Calculated properties

Task: estimate the r2SCAN result for U2In3Sn3 (space group Pmmm, no. 47).
Answer: nearest-neighbour spacing d(In–In) 3.23 Å, dNN(U–Sn) 3.24 Å and dNN(In–Sn) 3.27 Å

Q: What does TASK give for W2SnS3Se3 (space group Cm, no. 8) (under biaxial strain of +1.6% in the (001) plane)?
A: The calculated smallest direct gap is 0.534 eV.

Q: What does r2SCAN give for Pa2Ir6B (space group Fm-3m)?
A: The ε1 at 633 nm is 14 and the imaginary dielectric function ε2(633 nm) is 24.

Q: What does HSE06 give for the Si_{i} defect in chalcopyrite magnesium silicon phosphide (remark: further charges may be stable)?
A: The (+2/0) CTL above the VBM is 0.93 eV and the (+2/0) CTL below the CBM is 1.07 eV.

Task: estimate the r²SCAN+U+rVV10 result for Mn2SnCl6 (space group P-31m, no. 162).
Answer: electron effective mass 1.40 m0

Task: estimate the BLYP result for YAuGe (space group P63mc, no. 186).
Answer: volume per atom 22.6 A^3/atom
In experiments on it, the volume is 20.52 Å³/atom (diffraction).

Task: estimate the HSE06 result for YCuHfS4(110) surface (space group Imma, no. 74) (top layer a half-occupied layer of Cu, then YHfS4, from the bulk band edges).
Answer: valence band maximum below the vacuum level 5.60 eV

Q: What does r2SCAN give for Co5GaB2 (space group Immm, no. 71)?
A: The volume per atom is 9.9 A^3/atom.

Q: What does r2SCAN give for L12 Cu3Ag (space group Pm-3m, no. 221)?
A: The ρph(300 K) along the best-conducting direction (r2SCAN, SOC-corrected where applicable) is 2.52 μΩ cm.

Task: estimate the r²SCAN+rVV10 result for CH6CaN2O10Re2 (space group P-1, no. 2).
Answer: second-order elastic constant C11 55.9 GPa, second-order elastic constant C12 21.8 GPa, second-order elastic constant C13 22.4 GPa, second-order elastic constant C22 43.3 GPa, second-order elastic constant C23 21.5 GPa and second-order elastic constant C33 41.9 GPa

Task: estimate the PBEsol result for Mg10SeSTe8 (space group C222, no. 21).
Answer: calculated energy gap 2.13 eV

Task: estimate the rVV10 result for a nanosheet of uranyl metaborate (space group C2/c, no. 15) (1-layer slab).
Answer: energy of cleavage 0.41 J/m²

Task: estimate the r2SCAN result for NbPd6Cu (space group P4/mmm, no. 123).
Answer: second-order elastic constant C11 241 GPa, second-order elastic constant C12 166 GPa, second-order elastic constant C13 164 GPa, second-order elastic constant C33 236 GPa, second-order elastic constant C44 102 GPa and second-order elastic constant C66 99.0 GPa

Q: What does HSE06 give for the (110) surface of BeGeN2 (space group I-42d) (7.4 Å film)?
A: The calculated energy gap is 3.15 eV.
Experiment gives bulk BeGeN2 (Pmc21) a band gap of 4.9 eV (powder, diffuse reflectance).

Task: estimate the r2SCAN result for C14 Laves phase TaCo2.
Answer: Ta atomic magnetic moment μ(Ta) 0.10 μ_B

Task: estimate the r2SCAN result for W2Si (space group Fddd).
Answer: bulk elastic modulus 300 GPa

Q: What does HSE06 give for Zn2Si (space group Fm-3m) (-2% biaxial strain in the (001) plane)?
A: The average DOS within approximately ±0.2 eV of the Fermi level is 0.165 states/eV per atom, the average Fermi velocity is 10.22 10⁵ m/s, the energy difference ΔE with respect to the unstrained lattice is 5.612 meV per atom and the average in-plane stress (tensile positive) is -2.630 GPa.

Q: What does r²SCAN+rVV10 give for cubic BaSnO3(100)/cuprite Cu2O(110), lattice match 2?
A: The minimum interfacial distance is 1.92 Å and the interfacial dipole energy is 0.181 eV.

Q: What does r2SCAN give for chromium nitride(111) surface (space group Cmcm, no. 63) (top layer a half-occupied layer of Cr, then N)?
A: The height of occupied surface states above the valence-band maximum (VBM) is 0.42 eV, the onset of empty surface states below the bulk CB edge is 0.49 eV and the directionally averaged tensile surface stress is 0.5 N/m.

Q: What does r2SCAN give for AgZn2InTe4 (space group I-42m, no. 121)?
A: The clamped-ion permittivity ε∞ computed with the r2SCAN functional is 8.71.

Task: estimate the r2SCAN result for KNa3Pa4O12 (space group Im-3, no. 204).
Answer: 3p orbital population per K atom (occupied states) 5.9, occupied K 3p band centre relative to the VBM -11.83 eV, 6d orbital population per Pa atom (occupied states) 1.6, occupied Pa 6d band centre relative to the VBM -2.79 eV, 5f orbital population per Pa atom (occupied states) 1.5 and occupied Pa 5f band centre relative to the VBM -1.56 eV

Q: What does r2SCAN give for scandium(III) selenide (space group C2/c, no. 15)?
A: The average net Bader charge per Sc atom is 1.80 e and the average net Bader charge per Se atom is -1.20 e.

Task: estimate the r2SCAN result for Tl3AcOs2O9 (space group P-3m1).
Answer: average net Bader charge per Tl atom 0.81 e, average net Bader charge per Ac atom 2.29 e, average net Bader charge per Os atom 2.50 e and average net Bader charge per O atom -1.08 e

Task: estimate the r2SCAN result for Ba3AgIn2 (space group Cmmm, no. 65).
Answer: volume per atom 36.7 A^3/atom

Q: What does PBE0 give for the Hf_{La}-N_{O} complex in hexagonal lanthanum oxide (remark: a level of Hf_La–N_O(-1) may be missing)?
A: The (0/-1) CTL above the VBM is 5.29 eV.

Task: estimate the r2SCAN result for Sc4Ru2PdGa (space group R-3m, no. 166).
Answer: Drude plasma frequency 3.80 eV, rms electron group velocity at EF 5.34 ×10⁵ m/s, ρ·λ 20.0 ×10⁻¹⁶ Ω m², smallest principal plasma frequency 3.67 eV, ωp,max 3.86 eV and ρ0λ along the best axis 19.5 ×10⁻¹⁶ Ω m²

Task: estimate the r2SCAN result for NaEuCu2F8 (space group I422, no. 97).
Answer: vibrational contribution to the free energy at 50 K 47 meV per atom, vibrational contribution to the free energy at 100 K 45 meV per atom, vibrational contribution to the free energy at 200 K 32 meV per atom, vibrational contribution to the free energy at 298 K 9 meV per atom, vibrational contribution to the free energy at 600 K -99 meV per atom and vibrational contribution to the free energy at 1000 K -300 meV per atom

Q: What does r2SCAN give for MgRh2Cu (space group P4/mmm, no. 123)?
A: The saturation magnetization is 0.19 T and the spin polarization at the Fermi level is -13 %.

Q: What does HSE06 give for CuMg2GaS4 (space group Pmn21)?
A: The calculated smallest direct band-gap energy Eg,dir is 3.04 eV and the calculated electronic band gap Eg with SOC included is 3.03 eV.

Q: What does AM05 give for Fe2ZrGe2 (space group I4/mmm, no. 139) (remark: doubtful: it includes the strain energy of another functional's geometry)?
A: The formation energy from the elements is -0.43 eV atom⁻¹.

Q: What does r2SCAN give for Ba3La6CoCu2 (space group P-31m) (P-31m order with 67% unlike pairs)?
A: The calculated energy gap is 0.00 eV.

Task: estimate the HSE06 result for Ca2BiTaO6 (space group P21/m, no. 11).
Answer: calculated smallest direct band-gap energy Eg,dir 2.74 eV, calculated electronic band gap Eg with SOC included 2.20 eV and calculated direct band gap with SOC 2.34 eV